| Formula | Symmetry | System | Method | Remark | Result | measured |
|---|---|---|---|---|---|---|
| C38H34N6 | P-1, no. 2 | - | r2SCAN+rVV10 | - | formation energy -0.01 eV/atom | - |
| GaAlP2 | I-42d | P on Al's site | r2SCAN with HSE06 band edges | - | emission width at 300 K (electron capture at charge +2) 0.28 eV | - |
| NaCl-type strontium selenide | - | - | DFT-HSE06 | - | theoretical band gap 3.06 eV | band gap = 3.81 eV (single crystal, optical spectra) |
| TaNb2Pd | P4mm | - | DFT-r2SCAN | - | interband ε2 (0.5 eV) 83; interband ε2 (0.75 eV) 51; interband ε2 (1 eV) 54; interband ε2 (1.25 eV) 40; interband ε2 (1.5 eV) 35; interband ε2 (2 eV) 31 | - |
| Eu(SeO3)Cl | Pnma, no. 62 | - | DFT-r2SCAN | - | mean Bader basin volume (Eu) 15.6 Å³; mean Bader basin volume (Se) 16.6 Å³; mean Bader basin volume (Cl) 34.6 Å³; mean Bader basin volume (O) 16.5 Å³ | - |
| Cs2CuO2 | P6/mmm, no. 191 | - | r2SCAN+U+rVV10 | - | net magnetic moment 0.00 μB/atom | - |
| YAG (Y3Al5O12) | Ia-3d | Ti on Y's site | DFT-HSE06 | - | transition level above valence band (+1/0) 2.78 eV; transition level below conduction band (+1/0) 3.53 eV; transition level above valence band (0/-1) 4.89 eV; transition level below conduction band (0/-1) 1.42 eV | - |
| CoGa4 | R-3m | - | DFT-r2SCAN | - | volume 16.6 Å³/atom | - |
| Ta2GaC MAX phase | - | point defect Ag_Ta, 1 out of 16 | DFT-PBEsol | - | substitution energy 3.24 eV | - |
| Ga7BN8 | Cm, no. 8 | - | DFT-r2SCAN | - | mean linear thermal expansion (1300 K) 6.8 ppm/K | - |
| AgNiF4 | P21/c, no. 14 | - | r2SCAN+U | - | energy above hull 23 meV/atom; density 5.35 g/cm³ | - |
| Zr6Rh5Pd | Immm, no. 71 | - | DFT-r2SCAN | - | states at the Fermi level 0.80 per eV per atom | - |
| V4NiRh4 | I4/mmm, no. 139 | - | DFT-r2SCAN | - | plasma frequency 2.43 eV; rms Fermi velocity 1.69 ×10⁵ m/s; resistivity times mean free path 15.7 ×10⁻¹⁶ Ω m²; lowest plasma frequency 2.21 eV; highest plasma frequency 2.82 eV; resistivity times mean free path along best axis 12.0 ×10⁻¹⁶ Ω m² | - |
| Nb2Co8NiGa | P3m1, no. 156 | - | DFT-PBEsol | - | volume 11.6 Å³/atom | - |
| GeTeSe | P21/m, no. 11 | - | r2SCAN+rVV10 | - | absorption of a small sphere in water (400 to 700 nm) 11 μm²/μm³; absorption of a small sphere in water (700 to 1350 nm) 3.3 μm²/μm³ | - |
| Ca3Ag2In4 | C2/m, no. 12 | - | DFT-r2SCAN | - | formation energy -0.50 eV/atom | - |
| Ba2MnPoO6 | Fm-3m, no. 225 | - | r2SCAN+U | - | energy above hull 26 meV/atom; density 7.43 g/cm³; formation energy with spin-orbit coupling -2.199 eV/atom | - |
| PbGe(PO4)2 | C2/c, no. 15 | - | DFT-r2SCAN | - | static dielectric constant 19.2 | - |
| amorphous iron-cobalt-phosphorus (66 at.% Fe, 19 at.% Co and 15 at.% P) | - | - | DFT-r2SCAN | a learned potential made the glass; this method failed its lab check | vibrational thermal conductivity at 300 K 0.92 W/(m K) | - |
| Ca5Po4Se | Immm, no. 71 | - | r2SCAN+rVV10 | - | electron density of states mass 0.97 m_e; effective density of conduction states at 300 K 2.4e+19 per cm³; distance to the next conduction band 0.09 eV; hole mass 0.38 m_e; hole density of states mass 0.44 m_e; effective density of valence states at 300 K 7.2e+18 per cm³ | - |
| Sc3Au9Zn2 | Immm, no. 71 | - | DFT-r2SCAN | - | states at the Fermi level per eV per atom of its element (Sc 3d) 0.95; states at the Fermi level per eV per atom of its element (Au 5d) 0.074; states at the Fermi level per eV per atom of its element (Zn 3d) 0.007 | - |
| silver metasilicate | P212121, no. 19 | point defect Cr_Ag, 4a site at x = 0.1, y = 0.13, z = 0.62, in equilibrium with the competing phases the host would decompose into | r2SCAN with HSE06 band edges | further charges may be stable | formation energy with Fermi level in mid gap 4.18 eV | - |
| LaPdSb2 | P4/nmm, no. 129 | antimony-121 Mössbauer spectra | r2SCAN+rVV10 | - | mean isomer shift against InSb -0.08 mm/s | - |
| WSi2(001)/SnSe(010) [Cmcm] | - | - | r2SCAN+rVV10 with HSE06 band edges | this method failed a lab check: a barrier's change between two metals on one substrate | electron barrier -0.08 eV; hole barrier 0.57 eV | - |
| LaZn5 | Cmmm, no. 65 | - | DFT-r2SCAN | - | mean Bader charge (La) 1.32 e; mean Bader charge (Zn) -0.26 e | - |
| Mg2TeSe | P3m1, no. 156 | point defect V_Se | DFT-HSE06 | - | transition level above valence band (+2/0) 1.50 eV; transition level below conduction band (+2/0) 1.17 eV | - |
| CaTi4(PO4)6 | R-3 | - | DFT-r2SCAN | - | bulk modulus 70 GPa | - |
| Fe3Au8 | C2/m, no. 12 | spin-polarized, FM | mBEEF | doubtful: the average over energy may be far from the value at the Fermi level itself, and can even change the other way | density of states within about 0.4 eV of the Fermi level 0.522 states/eV per atom | - |
| Ba2AuP | R3m | - | r2SCAN+rVV10 | - | gap slope with pressure -5.5 meV/GPa; theoretical gap slope with log volume 0.16 eV; theoretical least direct gap slope with log volume -0.25 eV; hydrostatic bulk modulus 29.4 GPa | - |
| CaMg2Au8 | C2/m | - | DFT-r2SCAN | - | plasma frequency 5.26 eV; rms Fermi velocity 8.81 ×10⁵ m/s; resistivity times mean free path 16.8 ×10⁻¹⁶ Ω m²; lowest plasma frequency 4.58 eV; highest plasma frequency 5.71 eV; resistivity times mean free path along best axis 14.1 ×10⁻¹⁶ Ω m² | - |
| CaCu5-type LaCo5 | P6/mmm | - | DFT-r2SCAN | - | mean Bader charge (La) 1.40 e; mean Bader charge (Co) -0.28 e | - |
| Ag2MgSiTe4 | I-42m, no. 121 | point defect Al_Mg, Δμ at the growth limit of lowest defect ΔHf | r2SCAN+rVV10 with HSE06 band edges | - | formation energy with Fermi level in mid gap 0.82 eV | - |